Calculated properties

Compound; Space group; Method; Volume per atom [A^3/atom]; experiment
CsLaSeTe; R3m; SevenNet-0 (machine-learned potential); 40.5; -
Zn₃MnVN₄; P-4; r2SCAN meta-GGA; 11.8; -
Ga₃Sb₃Te₄Se₂; P-1; PET-OMAD-S (machine-learned potential); 26.6; -
Ta2WAu; P4/nmm; r2SCAN meta-GGA; 17.1; -
Co₂Ni; C2/m; r2SCAN meta-GGA; 10.7; -
RbLi₂Bi; Pmmn; SCAN; 31.2; -
ordered NaBr₀.₅Cl₀.₅; Cmmm; HSE06 hybrid DFT; 34.2; -
Hg₄Zn₄Se₇Te; P3m1; DFT (PBEsol); 26.2; -
CuTa₂Se₅; Cmcm; r²SCAN+rVV10; 22.6; -
LaSc₂Au₄Zn; R-3m; r2SCAN meta-GGA; 21.1; -
RbUI₂Br₈; P-1; r²SCAN+rVV10; 37.0; -
VRhNiZn; P4mm; DFT (PBEsol); 12.4; -
MgTe₂; Pnnm; r²SCAN+rVV10; 30.0; MgTe2 (Pa-3): volume 28.89 Å³/atom (diffraction)
BaCuPF; P4/nmm; HISS; 19.3; -
Li₃YBi₂S₆; C2/m; r2SCAN meta-GGA; 21.2; -
Nb2Pd9Te; P4/mmm; r2SCAN meta-GGA; 16.0; -